Calculated properties

crystal & symmetry & case & functional & result & measured \\
\hline
MgMoMn₂B₄ & Pmmm, orthorhombic & - & PBEsol+DMFT & Sommerfeld coefficient γ 19.440 mJ/(mol K²) & - \\
SrMg₃Cu & Pm3̄m, cubic & - & r²SCAN & ΔE_hull 99 meV/atom; cohesive energy per atom 2.18 eV/atom; DOS(E_F) 0.46 per eV per atom; unenhanced Sommerfeld coefficient γ 5.35 mJ/(mol K²); density 2.89 g cm⁻³ & - \\
Mg₅Ga & Cmmm, orthorhombic & - & r²SCAN & ΔE_hull 41 meV/atom; cohesive energy per atom 1.94 eV/atom; DOS(E_F) 0.38 per eV per atom; unenhanced Sommerfeld coefficient γ 5.46 mJ/(mol K²); density 2.53 g cm⁻³ & - \\
BaEuZn₂O₂Se₂ & P3m1, trigonal & - & r²SCAN & ΔE_hull 39 meV/atom; cohesive energy per atom 4.21 eV/atom; DOS(E_F) 0.21 per eV per atom; unenhanced Sommerfeld coefficient γ 3.92 mJ/(mol K²); density 5.88 g cm⁻³ & - \\
V₉Ni₂Si & P3̄c1, trigonal & double counting: fixed, bands: r2scan, kelvin: 600 & r2SCAN+DMFT at 600 K with a fixed double counting & smaller of the magnetic-ion shares of the valence and conduction band edge states in DMFT, taken as 0 when no gap exists or a wide band sets it 0.00 %; electronic heat capacity coefficient by DMFT 36 mJ/(mol K²) & - \\
V₂WSi₂ & P4/mbm, tetragonal & - & r²SCAN & ΔE_hull 97 meV/atom; cohesive energy per atom 5.73 eV/atom; DOS(E_F) 0.69 per eV per atom; unenhanced Sommerfeld coefficient γ 8.10 mJ/(mol K²); density 8.50 g cm⁻³; formation energy per atom including spin-orbit coupling -0.397 eV/atom & - \\
YZrAg4 & P4/mmm & - & r²SCAN & ΔE_hull 38 meV/atom; cohesive energy per atom 3.73 eV/atom; DOS(E_F) 0.30 per eV per atom; unenhanced Sommerfeld coefficient γ 4.20 mJ/(mol K²); density 8.47 g cm⁻³ & - \\
Y₂HfO₅ & Cmcm, orthorhombic & - & r²SCAN & S_vib(50 K) 9.6 J/(mol K); S_vib(100 K) 40.0 J/(mol K); S_vib(200 K) 106.4 J/(mol K); S_vib(298 K) 164.0 J/(mol K); S_vib(600 K) 285.6 J/(mol K); S_vib(1000 K) 383.2 J/(mol K) & - \\
La₄ScPd₁₅ & P4/mmm, tetragonal & - & r²SCAN & ΔE_hull 6 meV/atom; cohesive energy per atom 4.89 eV/atom; DOS(E_F) 0.25 per eV per atom; unenhanced Sommerfeld coefficient γ 11.8 mJ/(mol K²); density 10.15 g cm⁻³ & - \\
Ti₂Pd₂Pt₅ & C2/m, monoclinic & - & r²SCAN & ΔE_hull 84 meV/atom; cohesive energy per atom 5.82 eV/atom; DOS(E_F) 0.60 per eV per atom; unenhanced Sommerfeld coefficient γ 12.87 mJ/(mol K²); density 15.69 g cm⁻³; formation energy per atom including spin-orbit coupling -0.695 eV/atom & - \\
Nb₂VTe₄ & C2/m, monoclinic & - & r²SCAN & ΔE_hull 9 meV/atom; cohesive energy per atom 4.38 eV/atom; DOS(E_F) 0.43 per eV per atom; unenhanced Sommerfeld coefficient γ 7.14 mJ/(mol K²); density 7.26 g cm⁻³; formation energy per atom including spin-orbit coupling -0.569 eV/atom & - \\
BeO & Pm-3n & - & PET-OMAD-S (machine-learned potential) & lowest zone-center optical phonon frequency (negative if imaginary) 317.3 cm^-1; mean linear expansion coefficient α at 300 K 4.025 ppm/°C; average Grüneisen parameter at 300 K 0.766; heat capacity at constant pressure (300 K) 27.20 J/(mol K); S(298.15 K) 16.644 J/(mol K) & BeO (P63mc): Grüneisen parameter 1.19 (298 K), standard entropy 14 J/(mol K) (298.15 K, evaluated compilation); BeO (hexagonal, P63mc): heat capacity 25.8 J/(mol K) (ceramic, 99.5% pure); BeO (wurtzite, P63mc): linear thermal expansion coefficient 9 10⁻⁶/K (ceramic) \\
La₅PTe₅ & C2/m, monoclinic & - & r2SCAN+rVV10 & ΔE_hull 49 meV/atom; cohesive energy per atom 5.22 eV/atom; DOS(E_F) 0.40 per eV per atom; unenhanced Sommerfeld coefficient γ 10.4 mJ/(mol K²); density 5.85 g cm⁻³; formation energy per atom including spin-orbit coupling -1.835 eV/atom & - \\
V₅Se₂S₂ & C2/m, monoclinic & - & PBEsol+DMFT & Sommerfeld coefficient γ 21.807 mJ/(mol K²) & - \\
TiTaRe3 & Fmm2 & at 20 GPa & PBEsol+DMFT & Sommerfeld coefficient γ 7.300 mJ/(mol K²) & - \\
Ti₁₃Ge₃ & Pmm2, orthorhombic & - & r²SCAN & ΔE_hull 74 meV/atom; cohesive energy per atom 4.84 eV/atom; DOS(E_F) 0.80 per eV per atom; unenhanced Sommerfeld coefficient γ 30.2 mJ/(mol K²); density 5.32 g cm⁻³ & - \\
V₃Mn₂Al & P4mm, tetragonal & - & r²SCAN & ΔE_hull 82 meV/atom; cohesive energy per atom 4.22 eV/atom; DOS(E_F) 0.65 per eV per atom; unenhanced Sommerfeld coefficient γ 9.24 mJ/(mol K²); density 5.94 g cm⁻³ & - \\
Zr₄BiSb & I4mm, tetragonal & - & r²SCAN & ΔE_hull 0.0 meV/atom; cohesive energy per atom 5.18 eV/atom; DOS(E_F) 0.65 per eV per atom; unenhanced Sommerfeld coefficient γ 9.24 mJ/(mol K²); density 8.27 g cm⁻³; formation energy per atom including spin-orbit coupling -0.563 eV/atom & - \\
BaNiRhZn & R3m, rhombohedral & - & r²SCAN & ΔE_hull 29 meV/atom; cohesive energy per atom 3.67 eV/atom; DOS(E_F) 0.55 per eV per atom; unenhanced Sommerfeld coefficient γ 5.16 mJ/(mol K²); density 6.84 g cm⁻³ & - \\
HfPdAgSn & F4̄3m, cubic & using the HfPdAgAl cell parameters & PBEsol+DMFT & Sommerfeld coefficient γ 2.828 mJ/(mol K²) & - \\
Hf₃V₂C₂N₃ & R3m, rhombohedral & - & PBEsol+DMFT & Sommerfeld coefficient γ 10.00 mJ/(mol K²) & - \\
TiAuGeSi & P4/nmm, tetragonal & - & PBEsol+DMFT & Sommerfeld coefficient γ 4.920 mJ/(mol K²) & - \\
La₃In₂Sn & P3̄m1, trigonal & - & r²SCAN & ΔE_hull 74 meV/atom; cohesive energy per atom 4.01 eV/atom; DOS(E_F) 0.45 per eV per atom; unenhanced Sommerfeld coefficient γ 6.36 mJ/(mol K²); density 6.83 g cm⁻³; formation energy per atom including spin-orbit coupling -0.701 eV/atom & - \\
Y₆Ge₂C & P2₁/c, monoclinic & - & r²SCAN & ΔE_hull 12 meV/atom; cohesive energy per atom 5.13 eV/atom; DOS(E_F) 0.59 per eV per atom; unenhanced Sommerfeld coefficient γ 12.51 mJ/(mol K²); density 5.03 g cm⁻³ & - \\